Calculated properties

Task: estimate the HSE06@PBE result for ordered K$_{0.5}$Na$_{0.5}$MgF$_{3}$ (P4/mmm).
Answer: calculated widest gap near the Fermi level 8.786 eV and calculated gap between filled and empty levels 8.786 eV

Q: What does r2SCAN+rVV10 give for Ge substituting for Sb in a sheet of Bi2Sb2SeTe5 (1 in 4) (remark: doubtful)?
A: The calculated widest gap near the Fermi level is 0.894 eV.

Q: What does DFT-PBE give for a neutral titanium antisite on the hafnium site in ordered Hf$_{0.5}$Zr$_{0.25}$Ti$_{0.25}$O$_{2}$ (P-42m) (24-atom simulation cell)?
A: The calculated widest gap near the Fermi level is 2.710 eV and the calculated gap between filled and empty levels is 2.710 eV.

Q: What does optB88-vdW give for 2H-molybdenum diselenide (P6$_{3}$/mmc)?
A: The calculated widest gap near the Fermi level is 0.748 eV and the calculated gap between filled and empty levels is 0.748 eV.
As measured, it has a band gap of 1.1 eV (n-type).

Task: estimate the PBE+D3 result for a neutral Zn vacancy (site 1 of 2) in Mg2Zn3O5 (I-4m2) (50-atom cell).
Answer: calculated widest gap near the Fermi level 1.717 eV and calculated gap between filled and empty levels 0.000 eV
As measured, Zn0.6Mg0.4O (alloy, wurtzite, P63mc) has an optical gap of 4.35 eV (film, 298 K, approximate, excitonic absorption edge, barrier layers, optical transmittance).

Task: estimate the PBE+U result for fluorine on the oxygen site in cuprite cuprous oxide (substitution level 1/8).
Answer: calculated widest gap near the Fermi level 0.358 eV and calculated gap between filled and empty levels 0.000 eV
As measured, undoped Cu2O (cuprite, Pn-3m) has a band gap of 2.17 eV.

Q: What does DFT-PBEsol give for boron on the silicon site in zinc-blende Si$_{0.5}$Ge$_{0.5}$ (substitution level 1/16)?
A: The calculated widest gap near the Fermi level is 0.412 eV and the calculated gap between filled and empty levels is 0.000 eV.
When Si0.5Ge0.5 (alloy, amorphous) is measured, the optical gap is 1.43 eV (film, hydrogenated a-Si,Ge:H, about 50 at.% Ge, magnetron sputtered, Tauc plot).

Task: estimate the WC result for a neutral cadmium vacancy in CdInAlO$_{4}$ (R3m) (28-atom simulation cell).
Answer: calculated widest gap near the Fermi level 1.010 eV and calculated gap between filled and empty levels 0.000 eV